Calculated properties

compound; space group; case; functional; remark; result; lab value
zinc-blende CdS; F-43m; +1.2% biaxial strain in the (001) plane; PBEsol; -; "lowest optical phonon frequency at Γ (imaginary shown as negative) 227.9 cm⁻¹; lattice thermal conductivity at 300 K, averaged over x, y and z 16.32 W/m·K; in-plane (⊥ c) lattice thermal conductivity at 300 K 16.63 W/m·K; c-axis κ_lat at 300 K 15.69 W/m·K; average lattice thermal conductivity of the isotopically pure crystal at 300 K 17.23 W/m·K"; "CdS (phase not stated): thermal conductivity 20 W/(m K) (along c, 300 K, impurities at least 1e16 cm-3); unstrained CdS (P63mc): thermal conductivity 0.2 W/(cm K) (300 K); unstrained CdS (greenockite, P63mc): thermal conductivity 14 W/(m K) (in the basal plane)"
NbV2; Fd-3m; -; PBE; -; atomic volume 15.2 A^3/atom; -
Zr2PSe2; R-3m; -; r²SCAN+rVV10; -; ΔEf -1.57 eV per atom; -
w-BN; P63mc, no. 186; ε_biax = +2% in the (10-10) plane, all other strains zero; non-SCC DFTB (tight binding); -; "E_strained − E_unstrained 10.80 meV atom⁻¹; mean in-plane stress σ∥ (positive = tensile) 12.85 GPa"; -
CuGe2O5(OH); Pmn21; -; r²SCAN+rVV10; -; "shear modulus of elasticity 130 GPa; elastic modulus 323 GPa"; -
Al4CON2; I-4, no. 82; -; HSE06; -; magnetic moment 0.00 Bohr magnetons per atom; -
LiAg2CoF6; Fm-3m, no. 225; treated as non-magnetic; r²SCAN+U; -; ρ 5.87 g/cm^3; -
ZnSe; -; -; PBEsol; without LO-TO splitting; ω_max(Γ) 211 cm⁻¹; highest zone-centre phonon 207 cm⁻¹ (zincblende, Raman scattering)